| Compound | Symmetry | System | Functional | Result | experiment |
|---|---|---|---|---|---|
| rhombohedral Pt2NiSi3 | #160 | - | RPA@r2SCAN | formation energy -0.36 eV per atom | - |
| tetragonal MnCoFe2Al8 | #123 | 1/1 SL | BEEF-vdW | density of states within about 0.4 eV of the Fermi level 0.419 states/eV per atom; spin polarisation near the Fermi level -37.33 %; largest spin moment on one atom 0.971 μB | - |
| orthorhombic CsSmMnSe3 | #63 | - | r2SCAN+rVV10 | electron mass (along c) 1.6 m_e; electron mass (along a) 1.7 m_e; electron mass (along b) 17 m_e | - |
| monoclinic Mg2Sn2PAs3 | #9 | - | DFT-HSE06 | calculated band gap 0.25 eV | - |
| hexagonal Sc5Sb3 | #193 | - | DFT-r2SCAN | nearest neighbours (Sc–Sb) 2.86 Å; nearest neighbours (Sc–Sc) 2.96 Å | - |
| tetragonal GaHfTe | #129 | - | DFT-r2SCAN | unscreened plasma energy of free electrons 4.66 eV; least unscreened plasma energy over polarisations 2.75 eV; lowest plasmon 17.54 eV; sunlight absorbed by an opaque piece 50 %; daylight through a 10 nm film 40 %; width of hyperbolic range 0.00 eV | - |
| tetragonal TlAgMgF6 | #102 | - | DFT-HSE06 | calculated least direct gap 2.41 eV; calculated band gap with spin-orbit coupling 2.14 eV; calculated least direct gap with spin-orbit coupling 2.35 eV | - |
| tetragonal Ni2AgIn2 | #127 | - | DFT-r2SCAN | mean Bader basin volume (Ni) 13.7 Å³; mean Bader basin volume (Ag) 18.6 Å³; mean Bader basin volume (In) 16.9 Å³ | - |
| LiCaLaS3 | Pnma | - | DFT-r2SCAN | electron mass (along b) 0.60 m_e; electron mass (along a) 1.2 m_e; electron mass (along c) 1.4 m_e | - |
| tetragonal Y5AlGe2 | #140 | - | DFT-r2SCAN | mean Bader charge (Y) 1.40 e; mean Bader charge (Al) -2.53 e; mean Bader charge (Ge) -2.15 e | - |
| bilayer Nb2PdTe6 | - | - | r2SCAN+rVV10 | normal stiffness 55.0 GPa/nm; shear stiffness 22.0 GPa/nm; gap between the layers' outermost nuclei 2.60 Å | - |
| Ba2InSbO6 | Fm-3m | electrons | HSE06 + spin-orbit coupling | Seebeck coefficient at 600 K (doping 1e+18 per cm³) -389 μV/K; Seebeck coefficient at 600 K (doping 1e+19 per cm³) -200 μV/K; Seebeck coefficient at 600 K (doping 1e+20 per cm³) -63 μV/K | - |
| triclinic C26H18N4 | #2 | - | r2SCAN+rVV10 | volume 9.6 Å³ per atom | volume 10.28 Å³/atom (299 K, diffraction) |
| tetragonal MoPt2Zn | #123 | - | DFT-r2SCAN | formation energy -0.47 eV per atom | - |
| W2Mn3Si | P63/mmc | - | DFT-r2SCAN | formation energy -0.14 eV per atom | - |
| Fm-3m MgO(100) on P42/mnm GeO2(100) | - | - | r2SCAN+rVV10 | work of separation 0.84 J/m²; shortest distance across 1.97 Å; interface dipole -3.08 eV | - |